Computed values

r2SCAN+U predicts that Fe2PtO6 (Pnnm) has a sizes of spin moments (with spin-orbit coupling, Fe) of 3.65 μB.
r2SCAN+rVV10 and r2SCAN predicts that silicon monosulfide (Cmc21) has a strongest infrared line of 470 cm-1, a strongest infrared line's intensity of 401 km/mol, a total infrared intensity of 459 km/mol and a highest polar longitudinal frequency of 596 cm-1.
r2SCAN+rVV10 shifted to the HSE06 gap gives C12H11ClN4O (P-1) a refractive index at long wavelengths of 1.84, an electronic permittivity of 3.40, a refractive index at 589 nm of 1.91, a birefringence at long wavelengths of 0.400, a birefringence at 589 nm of 0.484 and a Abbe number of 15.
r2SCAN gives Al2IrMn2PtTi2 (P-4m2) a resistivity times mean free path along worst axis of 35.6 ×10⁻¹⁶ Ω m².
r2SCAN gives Au2Mg4Rh (R-3m) a formation energy of -0.55 eV/atom.
r2SCAN shifted to the HSE06 gap predicts that silver dichromate (P-1) has a theoretical onset above band gap of 0.05 eV, an onset of direct absorption at 10 per μm of 2.62 eV, a direct absorption at 589 nm of 0.00 per μm and an efficiency of an ideal solar cell 0.5 μm thick by direct absorption of 12.3 %.
TASK gives scheelite-type ScVO4 (I41/a) (-2.4% uniaxial strain along [110]) a theoretical band gap of 3.05 eV. In the lab, unstrained ScVO4 (I41/amd) shows an optical gap of 3.49 eV (77 K, lowest band of the luminescence excitation spectrum).
r2SCAN+rVV10 gives BiS3Y (P21/m) a rms displacement at 298 K (S, a) of 0.104 Å, a rms displacement at 298 K (S, b) of 0.096 Å and a rms displacement at 298 K (S, c) of 0.111 Å.
r2SCAN gives Al2PSb (I-42d) a density of 3.494 g/cm³, a mean distance to the nearest neighbour of 2.460 Å, a lattice constant a of 5.829 Å, a lattice constant c of 11.57 Å and a mean distance from the Al site to its 4 nearest neighbours of 2.524 Å.
r2SCAN predicts that BaRhIn6 (P4/mmm) has a shear modulus of 27.0 GPa, a Young's modulus of 70.2 GPa, a Poisson ratio of 0.30, a density of 7.37 g/cm³, a hydrostatic bulk modulus of 57.6 GPa and a universal anisotropy index of 0.05.
r2SCAN with HSE06 band edges gives F on S's site in Cu3AsS4 (Pmn21) (site 2a at 0 0.83 0.86, in the growth that favours it most) (remark: further charges may be stable) a formation energy with Fermi level at valence band top (charge -1) of 1.27 eV.
r2SCAN+rVV10 predicts that non-crystalline Sn0.8Si0.12W0.08O2.08 (remark: a learned potential made the glass) has an electronic dielectric constant of 4.00 and a static dielectric constant of 13.0.
r2SCAN gives Gd3MnGaS7 (P63) (remark: without LO-TO splitting) a highest zone-center phonon frequency of 383 cm-1.
HSE06 gives CsRbK2Au2Bi2 (Pm) (remark: doubtful: it includes the strain energy of another functional's geometry) an energy of mixing from CsK3Au2Bi2 and CsRb3Au2Bi2 in the Pm structure of 5.132 meV/atom.
HSE06 predicts that chromium replacing bismuth in BiCa2GaO6 (P21/c) has a transition level above valence band (0/-1) of 1.68 eV, a transition level below conduction band (0/-1) of 1.07 eV, a transition level above valence band (-1/-2) of 2.47 eV and a transition level below conduction band (-1/-2) of 0.28 eV.
r2SCAN gives ZrPdPt4 (Cmcm) an elastic constant (C11) of 313 GPa, an elastic constant (C12) of 196 GPa, an elastic constant (C13) of 197 GPa, an elastic constant (C22) of 308 GPa, an elastic constant (C23) of 185 GPa and an elastic constant (C33) of 311 GPa.